Simulation summary

r²SCAN gives CoPt2 [#71] a distance to the convex hull of 51 meV per atom, a crystal binding energy relative to isolated atoms of 5.46 eV/atom, a DOS at E_F of 0.66 per eV per atom, a bare linear specific-heat coefficient γ_b of 4.68 mJ/(mol K²), a calculated density of 17.64 g cm⁻³ and a heat of formation with spin-orbit effects included of -0.088 eV/atom.
r2SCAN+rVV10 gives La6Sn2BiSe3 [#12] a distance to the convex hull of 27 meV per atom, a crystal binding energy relative to isolated atoms of 5.23 eV/atom, a DOS at E_F of 0.26 per eV per atom, a bare linear specific-heat coefficient γ_b of 7.3 mJ/(mol K²), a calculated density of 6.54 g cm⁻³ and a heat of formation with spin-orbit effects included of -1.653 eV/atom.
r²SCAN predicts that IrCuAg [#129] has a distance to the convex hull of 77 meV per atom, a crystal binding energy relative to isolated atoms of 4.55 eV/atom, a DOS at E_F of 0.37 per eV per atom, a bare linear specific-heat coefficient γ_b of 2.64 mJ/(mol K²), a calculated density of 14.04 g cm⁻³ and a heat of formation with spin-orbit effects included of 0.074 eV/atom.
r²SCAN gives Rh2TaSi [#139] a distance to the convex hull of 159 meV per atom, a crystal binding energy relative to isolated atoms of 6.53 eV/atom, a DOS at E_F of 0.57 per eV per atom, a bare linear specific-heat coefficient γ_b of 5.40 mJ/(mol K²), a calculated density of 12.07 g cm⁻³ and a heat of formation with spin-orbit effects included of -0.654 eV/atom.
r²SCAN predicts that Ti2Nb3Mo2 [#12] has a distance to the convex hull of 46 meV per atom, a crystal binding energy relative to isolated atoms of 5.74 eV/atom, a DOS at E_F of 1.13 per eV per atom, a bare linear specific-heat coefficient γ_b of 18.69 mJ/(mol K²) and a calculated density of 7.94 g cm⁻³.
r²SCAN predicts that Fe3IrPt4 [#51] has a distance to the convex hull of 45 meV per atom, a crystal binding energy relative to isolated atoms of 5.73 eV/atom, a DOS at E_F of 0.56 per eV per atom, a bare linear specific-heat coefficient γ_b of 10.64 mJ/(mol K²), a calculated density of 16.72 g cm⁻³ and a heat of formation with spin-orbit effects included of -0.236 eV/atom.
r²SCAN gives Ta2CrFe [#63] a distance to the convex hull of 142 meV per atom, a crystal binding energy relative to isolated atoms of 5.92 eV/atom, a DOS at E_F of 0.88 per eV per atom, a bare linear specific-heat coefficient γ_b of 8.28 mJ/(mol K²), a calculated density of 13.16 g cm⁻³ and a heat of formation with spin-orbit effects included of 0.082 eV/atom.
r²SCAN predicts that YbHf2H7 [#107] has a distance to the convex hull of 0.0 meV per atom, a crystal binding energy relative to isolated atoms of 3.70 eV/atom, a DOS at E_F of 0.07 per eV per atom, a bare linear specific-heat coefficient γ_b of 1.6 mJ/(mol K²), a calculated density of 10.44 g cm⁻³ and a heat of formation with spin-orbit effects included of -0.589 eV/atom.
r2SCAN+rVV10 gives La4RhPSe2 [P2/m] a distance to the convex hull of 81 meV per atom, a crystal binding energy relative to isolated atoms of 5.71 eV/atom, a DOS at E_F of 0.83 per eV per atom, a bare linear specific-heat coefficient γ_b of 15.60 mJ/(mol K²) and a calculated density of 6.33 g cm⁻³.
r2SCAN+rVV10 gives TaRhTe2 [#14] a distance to the convex hull of 53 meV per atom, a crystal binding energy relative to isolated atoms of 5.24 eV/atom, a DOS at E_F of 0.17 per eV per atom, a bare linear specific-heat coefficient γ_b of 1.56 mJ/(mol K²), a calculated density of 9.26 g cm⁻³ and a heat of formation with spin-orbit effects included of -0.444 eV/atom.
r²SCAN predicts that Ba2AgSn [#11] has a distance to the convex hull of 79 meV per atom, a crystal binding energy relative to isolated atoms of 3.08 eV/atom, a DOS at E_F of 0.66 per eV per atom, a bare linear specific-heat coefficient γ_b of 6.20 mJ/(mol K²), a calculated density of 5.37 g cm⁻³ and a heat of formation with spin-orbit effects included of -0.533 eV/atom.
r²SCAN gives Nb2Te2S [#11] a distance to the convex hull of 37 meV per atom, a crystal binding energy relative to isolated atoms of 4.85 eV/atom, a DOS at E_F of 0.37 per eV per atom, a bare linear specific-heat coefficient γ_b of 4.40 mJ/(mol K²), a calculated density of 6.80 g cm⁻³ and a heat of formation with spin-orbit effects included of -0.778 eV/atom.
r²SCAN predicts that Sr3Rh3Cu8 [#71] has a distance to the convex hull of 124 meV per atom, a crystal binding energy relative to isolated atoms of 3.81 eV/atom, a DOS at E_F of 0.48 per eV per atom, a bare linear specific-heat coefficient γ_b of 15.8 mJ/(mol K²) and a calculated density of 6.92 g cm⁻³.
r²SCAN gives Rh6AuIn5 [#65] a distance to the convex hull of 0.0 meV per atom, a crystal binding energy relative to isolated atoms of 4.45 eV/atom, a DOS at E_F of 0.19 per eV per atom, a bare linear specific-heat coefficient γ_b of 5.4 mJ/(mol K²), a calculated density of 11.8 g cm⁻³ and a heat of formation with spin-orbit effects included of -0.444 eV/atom.
r²SCAN predicts that Y5ScRu6 [#71] has a distance to the convex hull of 45 meV per atom, a crystal binding energy relative to isolated atoms of 5.52 eV/atom, a DOS at E_F of 0.64 per eV per atom, a bare linear specific-heat coefficient γ_b of 18.2 mJ/(mol K²) and a calculated density of 8.00 g cm⁻³.
r²SCAN predicts that Ca2Co2Sn2C [#12] has a distance to the convex hull of 147 meV per atom, a crystal binding energy relative to isolated atoms of 4.25 eV/atom, a DOS at E_F of 0.37 per eV per atom, a bare linear specific-heat coefficient γ_b of 6.09 mJ/(mol K²), a calculated density of 5.46 g cm⁻³ and a heat of formation with spin-orbit effects included of -0.282 eV/atom.
r²SCAN predicts that Eu5Ta4O15 [#164] has a distance to the convex hull of 25 meV per atom, a crystal binding energy relative to isolated atoms of 6.84 eV/atom, a DOS at E_F of 0.23 per eV per atom, a bare linear specific-heat coefficient γ_b of 13.0 mJ/(mol K²), a calculated density of 9.06 g cm⁻³ and a heat of formation with spin-orbit effects included of -3.277 eV/atom.
r²SCAN predicts that Pd3Ag7 [C2/m] has a distance to the convex hull of 1 meV per atom, a crystal binding energy relative to isolated atoms of 3.31 eV/atom, a DOS at E_F of 0.25 per eV per atom, a bare linear specific-heat coefficient γ_b of 5.9 mJ/(mol K²) and a calculated density of 10.83 g cm⁻³.
r2SCAN+rVV10 gives KNiAs [#12] a distance to the convex hull of 26 meV per atom, a crystal binding energy relative to isolated atoms of 3.38 eV/atom, a DOS at E_F of 0.54 per eV per atom, a bare linear specific-heat coefficient γ_b of 3.84 mJ/(mol K²) and a calculated density of 3.91 g cm⁻³.
r²SCAN gives Ta6CrRu [I4/mmm] a distance to the convex hull of 33 meV per atom, a crystal binding energy relative to isolated atoms of 7.33 eV/atom, a DOS at E_F of 0.57 per eV per atom, a bare linear specific-heat coefficient γ_b of 10.72 mJ/(mol K²), a calculated density of 15.49 g cm⁻³ and a heat of formation with spin-orbit effects included of -0.148 eV/atom.
r²SCAN gives Pd3Ge [#63] a distance to the convex hull of 33 meV per atom, a crystal binding energy relative to isolated atoms of 4.45 eV/atom, a DOS at E_F of 0.46 per eV per atom, a bare linear specific-heat coefficient γ_b of 4.28 mJ/(mol K²) and a calculated density of 10.87 g cm⁻³.
r²SCAN predicts that V5Cr [#65] has a distance to the convex hull of 16 meV per atom, a crystal binding energy relative to isolated atoms of 4.46 eV/atom, a DOS at E_F of 1.26 per eV per atom, a bare linear specific-heat coefficient γ_b of 17.76 mJ/(mol K²) and a calculated density of 6.51 g cm⁻³.
r²SCAN gives Hf2Ir [#227] a distance to the convex hull of 42 meV per atom, a crystal binding energy relative to isolated atoms of 7.39 eV/atom, a DOS at E_F of 0.87 per eV per atom, a bare linear specific-heat coefficient γ_b of 6.12 mJ/(mol K²), a calculated density of 15.51 g cm⁻³ and a heat of formation with spin-orbit effects included of -0.786 eV/atom.
r²SCAN gives La3Th2UN6 [#12] a distance to the convex hull of 0.0 meV per atom, a crystal binding energy relative to isolated atoms of 6.49 eV/atom, a DOS at E_F of 0.34 per eV per atom, a bare linear specific-heat coefficient γ_b of 9.7 mJ/(mol K²), a calculated density of 9.64 g cm⁻³ and a heat of formation with spin-orbit effects included of -1.685 eV/atom.
r²SCAN predicts that BaYAg2 [#123] has a distance to the convex hull of 49 meV per atom, a crystal binding energy relative to isolated atoms of 3.22 eV/atom, a DOS at E_F of 0.91 per eV per atom, a bare linear specific-heat coefficient γ_b of 8.60 mJ/(mol K²) and a calculated density of 6.48 g cm⁻³.
r²SCAN gives YPtIn [#189] a distance to the convex hull of 0.0 meV per atom, a crystal binding energy relative to isolated atoms of 5.19 eV/atom, a DOS at E_F of 0.81 per eV per atom, a bare linear specific-heat coefficient γ_b of 5.76 mJ/(mol K²), a calculated density of 10.18 g cm⁻³ and a heat of formation with spin-orbit effects included of -1.115 eV/atom. As measured, it has a Sommerfeld coefficient of 6.69 mJ/(mol K²) (roughly, on a single crystal).
r²SCAN predicts that TiWMn [#107] has a distance to the convex hull of 78 meV per atom, a crystal binding energy relative to isolated atoms of 5.32 eV/atom, a DOS at E_F of 0.39 per eV per atom, a bare linear specific-heat coefficient γ_b of 2.79 mJ/(mol K²), a calculated density of 11.29 g cm⁻³ and a heat of formation with spin-orbit effects included of -0.018 eV/atom.
r²SCAN predicts that YCuSn [#129] has a distance to the convex hull of 47 meV per atom, a crystal binding energy relative to isolated atoms of 4.39 eV/atom, a DOS at E_F of 0.29 per eV per atom, a bare linear specific-heat coefficient γ_b of 2.01 mJ/(mol K²), a calculated density of 6.82 g cm⁻³ and a heat of formation with spin-orbit effects included of -0.635 eV/atom.
r²SCAN gives Au6InSb [#123] a distance to the convex hull of 86 meV per atom, a crystal binding energy relative to isolated atoms of 3.18 eV/atom, a DOS at E_F of 0.33 per eV per atom, a bare linear specific-heat coefficient γ_b of 6.32 mJ/(mol K²), a calculated density of 15.51 g cm⁻³ and a heat of formation with spin-orbit effects included of 0.013 eV/atom.
r²SCAN gives HfIr6Zn5 [#65] a distance to the convex hull of 62 meV per atom, a crystal binding energy relative to isolated atoms of 5.11 eV/atom, a DOS at E_F of 0.36 per eV per atom, a bare linear specific-heat coefficient γ_b of 10.3 mJ/(mol K²), a calculated density of 16.24 g cm⁻³ and a heat of formation with spin-orbit effects included of -0.391 eV/atom.
r²SCAN predicts that MgIn3Ga4 [#12] has a distance to the convex hull of 105 meV per atom, a crystal binding energy relative to isolated atoms of 2.49 eV/atom, a DOS at E_F of 0.40 per eV per atom, a bare linear specific-heat coefficient γ_b of 7.60 mJ/(mol K²) and a calculated density of 6.10 g cm⁻³.
r²SCAN predicts that Ba2Pd4Ga3Sn [#115] has a distance to the convex hull of 61 meV per atom, a crystal binding energy relative to isolated atoms of 3.93 eV/atom, a DOS at E_F of 0.50 per eV per atom, a bare linear specific-heat coefficient γ_b of 11.8 mJ/(mol K²), a calculated density of 7.75 g cm⁻³ and a heat of formation with spin-orbit effects included of -0.703 eV/atom.